CuSr₂SbP in Cmc2₁ was studied in r²SCAN+rVV10, where its colour CIELAB (L*) equals 63, its colour CIELAB (a*) equals -6, its colour CIELAB (b*) equals 4 and its colour CIELAB (C*) equals 8. Within an optimally tuned hybrid with spin-orbit coupling, ScGaO3 in P63cm is found to have a theoretical band gap of 5.76 eV. Within r2SCAN meta-GGA, chromium tetraphosphide in C2/c is found to have an energy above hull of 0.0 meV/atom, a cohesive energy of 3.72 eV/atom and a density of 3.76 g/cm³. IrNiNb in P6₃/mmc was studied in r2SCAN meta-GGA, where its mean Bader basin volume (Nb) equals 11.9 Å³, its mean Bader basin volume (Ni) equals 11.7 Å³ and its mean Bader basin volume (Ir) equals 18.4 Å³. Within r²SCAN+rVV10 with HSE06 band edges, a La-for-Zn substitution in zinc telluride (remark: further charges may be stable) is found to have a unpaired electrons (charge +1) of 0.00 and a unpaired electrons (charge 0) of 1. BaGaF5 in P212121 was studied in GW (G0W0@r²SCAN), where its theoretical least direct gap equals 10.77 eV, its quasiparticle weight at valence top equals 0.81, its quasiparticle weight at conduction bottom equals 0.88, its theoretical band gap with spin-orbit coupling equals 10.76 eV and its theoretical least direct gap with spin-orbit coupling equals 10.76 eV. Within r2SCAN meta-GGA, HfLi₂Se₃ in C2/m is found to have an energy above hull of 0.0 meV/atom, a cohesive energy of 4.38 eV/atom, a density of 5.79 g/cm³ and a formation energy with spin-orbit coupling of -1.527 eV/atom. A dilute Cu solute in CoRu3 in P-6m2 was studied in r2SCAN meta-GGA (remark: it replaces Co; with a chemical potential of 0.0 eV for the replaced atom), where its heat of solution from its element equals 0.23 eV. Within r²SCAN+D3, barium copper sulfide fluoride in P4/nmm is found to have a volume of 18.7 Å³/atom. C₅H₁₂ClNO₂ in P2₁ was studied in r²SCAN+rVV10, where its volume equals 8.8 Å³/atom. In experiments on it, the volume is 9.50 Å³/atom (diffraction). Within r²SCAN+U and HSE06, BaCo₂P₄O₁₄ in P1̄ is found to have an electronic permittivity of 3.18, an ionic permittivity of 6.16, a refractive index of 1.78, a birefringence of 0.075, a reflectance below the gap of 0.079 and an electronic polarisability of 28.1 Å³ per formula unit. Within r²SCAN+rVV10, In₄Sb₃Se in I4̄2m is found to have an absorption of a small sphere in water (400 to 700 nm) of 7.4 μm²/μm³ and an absorption of a small sphere in water (700 to 1350 nm) of 7.8 μm²/μm³. Cs2LaYSe4 in P-3m1 was studied in r²SCAN+rVV10, where its energy above hull equals 10 meV/atom, its cohesive energy equals 4.68 eV/atom and its density equals 4.98 g/cm³. Within HSE06 hybrid DFT, Al₂MnNiO₆ in R3 is found to have a theoretical band gap of 2.96 eV. Al₉Au₂Ba₃ in Immm was studied in r2SCAN meta-GGA, where its interband ε2 (3 eV) equals 12 and its interband ε2 (5 eV) equals 5.0. CrFeCoO₄ in Imma was studied in r²SCAN+U, where its effective density of valence states at 300 K equals 2.6e+20 per cm³, its distance to the next valence band of its spin equals 0.09 eV and its distance to the valence top of the other spin equals 0.08 eV. CuPdMgLa in R3m was studied in r2SCAN meta-GGA, where its shear modulus equals 25.3 GPa, its Young's modulus equals 67.3 GPa, its Poisson ratio equals 0.33, its density equals 6.43 g/cm³, its hydrostatic bulk modulus equals 65.0 GPa and its universal anisotropy index equals 0.14. Within r²SCAN+rVV10, amorphous Ta₂O₅–HfO₂–Nb₂O₅ (61.3 mol% Ta₂O₅, 31.9 mol% HfO₂, 6.7 mol% Nb₂O₅) (remark: a learned potential made the glass) is found to have a mean Born charge (Hf) of 5.43 e, a mean Born charge (Nb) of 5.91 e, a mean Born charge (O) of -2.49 e and a mean Born charge (Ta) of 6.11 e. Within r2SCAN meta-GGA, MnAsSe in Pmn2₁ is found to have a net magnetic moment of 0.00 μB/atom. Within HSE06 hybrid DFT, Zr substituting for Ti at the TiSi(111)/Si(001) interface (areal density 1.12 × 10¹⁴ cm⁻²) (remark: an idealized interface; the same calculation in r2SCAN failed its lab check) is found to have an electron barrier of 0.51 eV and a hole barrier of 0.64 eV. GaIrV in Cmcm was studied in r2SCAN meta-GGA, where its mean Bader basin volume (V) equals 10.1 Å³, its mean Bader basin volume (Ir) equals 19.6 Å³ and its mean Bader basin volume (Ga) equals 11.8 Å³. Within r2SCAN meta-GGA, thorium(IV) oxide in Fm3̄m is found to have a lowest optical phonon at the zone centre (negative if imaginary) of 272.8 cm⁻¹, a mean lattice thermal conductivity at 300 K of 15.69 W/(m K) and a mean lattice thermal conductivity at 300 K with a single isotope of each element of 15.70 W/(m K). Measurements on it find a thermal conductivity of 13 W/(m K) (300 K, density 9110 kg/m3). Within r2SCAN meta-GGA, MoNb in Imma is found to have a field gradient Vzz (Nb) of -1.56 ×10²¹ V/m², a field gradient's asymmetry (Nb) of 0.04, a quadrupole coupling size (Nb) of 12.1 MHz, a highest NQR line (Nb) of 2.01 MHz, a field gradient Vzz (Mo) of 1.53 ×10²¹ V/m² and a field gradient's asymmetry (Mo) of 0.15. C₂₈H₂₂Cl₂N₂ in P1̄ was studied in r²SCAN+rVV10, where its formation energy equals -0.04 eV/atom.